## AuCu3-type LuGa3
r2SCAN meta-GGA results
mean atomic volume: 18.0 A^3/atom
expt.: volume 18.11 Å³/atom (diffraction)

## Al2 Cu1 Ir2 Mn1 Zr2 in #42, +1.5% biaxial strain in the (100) plane
DFT (PBEsol) results
mean atomic volume: 15.2 A^3/atom

## C18H8N2 in P21/c
r²SCAN+rVV10 results
mean atomic volume: 11.1 A^3/atom

## CuAl5 intermetallic in #164
DFT (PBEsol) results
mean atomic volume: 15.2 A^3/atom

## MgPt5P in P4/mmm
HSEsol results
mean atomic volume: 14.8 A^3/atom

## Ni4Sn5Ge3 in P-43m
DFT-LDA results
mean atomic volume: 17.6 A^3/atom

## Mg4Zn3O7 (magnesium zinc oxide) in #166, R-3m order with 29% unlike pairs
DFT (PBEsol) results
mean atomic volume: 9.5 A^3/atom

## Ca2ScMoO6 in C2/m
r²SCAN+U results
mean atomic volume: 12.2 A^3/atom

## Cl1 H1 I1 K1 in #6
r2SCAN meta-GGA results
mean atomic volume: 37.1 A^3/atom

## As1 S4 Sc5 in #71
r²SCAN+rVV10 results
mean atomic volume: 18.1 A^3/atom

## Mg3Zn4 in P63/m
r2SCAN meta-GGA results
mean atomic volume: 16.9 A^3/atom

## Ca2Pt2In3Ga intermetallic in #8
r2SCAN meta-GGA results
mean atomic volume: 21.8 A^3/atom

## hcp cobalt in #194
SevenNet-0 (machine-learned potential) results
mean atomic volume: 10.8 A^3/atom
expt.: volume 11.08 Å³/atom (diffraction)

## Na2PuBr6 (sodium plutonium bromide) in #58
r²SCAN+rVV10 results
mean atomic volume: 31.9 A^3/atom

## Zr2NiGa3 intermetallic in #8
r2SCAN meta-GGA results
mean atomic volume: 16.6 A^3/atom

## Ge2 Mo1 Si2 Ti3 in #25
PET-OMAD-S (machine-learned potential) results
mean atomic volume: 15.0 A^3/atom